Computed values

## BiXeF9 in P-1
r2SCAN+rVV10 results
E_above_hull: 41 meV/atom
atomisation energy per atom: 2.38 eV atom⁻¹
ρ<sub>calc</sub>: 5.16 g/cc
formation enthalpy with spin-orbit coupling: -1.388 eV atom⁻¹
experiment: density 4.69 g/cm³ (single crystal, calculated from X-ray cell, X-ray diffraction)

## RbCdInP<sub>2</sub> in No. 12
r2SCAN+rVV10 results
E_above_hull: 77 meV/atom
atomisation energy per atom: 2.75 eV atom⁻¹
ρ<sub>calc</sub>: 4.31 g/cc

## Tl<sub>2</sub>CuHgI<sub>6</sub> in No. 12
r2SCAN+rVV10 results
E_above_hull: 57 meV/atom
atomisation energy per atom: 2.23 eV atom⁻¹
ρ<sub>calc</sub>: 6.32 g/cc
formation enthalpy with spin-orbit coupling: -0.356 eV atom⁻¹

## BiF<sub>3</sub> in No. 62
r2SCAN meta-GGA results
E_above_hull: 0.0 meV/atom
atomisation energy per atom: 3.84 eV atom⁻¹
ρ<sub>calc</sub>: 7.94 g/cc
formation enthalpy with spin-orbit coupling: -2.456 eV atom⁻¹
experiment: formation enthalpy -899.6 kJ/mol (solution calorimetry); BiF3 (phase not stated): cohesive energy 3.47 eV per atom (heats of formation), density 8.3 g/cm³

## PdSe<sub>2</sub>S<sub>4</sub>Cl<sub>2</sub> in No. 2
r2SCAN+rVV10 results
E_above_hull: 34 meV/atom
atomisation energy per atom: 2.99 eV atom⁻¹
ρ<sub>calc</sub>: 3.54 g/cc

## SrCuScSeS<sub>2</sub> in No. 63
r2SCAN meta-GGA results
E_above_hull: 24 meV/atom
atomisation energy per atom: 4.81 eV atom⁻¹
ρ<sub>calc</sub>: 4.41 g/cc

## Ba<sub>2</sub>CuTi<sub>2</sub>F<sub>14</sub> in No. 15
r2SCAN meta-GGA results
E_above_hull: 55 meV/atom
atomisation energy per atom: 5.14 eV atom⁻¹
ρ<sub>calc</sub>: 4.22 g/cc

## molybdenite (MoS<sub>2</sub>) in No. 194
r2SCAN+rVV10 results
E_above_hull: 5 meV/atom
atomisation energy per atom: 5.04 eV atom⁻¹
ρ<sub>calc</sub>: 4.86 g/cc
experiment: cohesive energy 5.18 eV per atom, density 5.06 g/cm³ (molybdenite)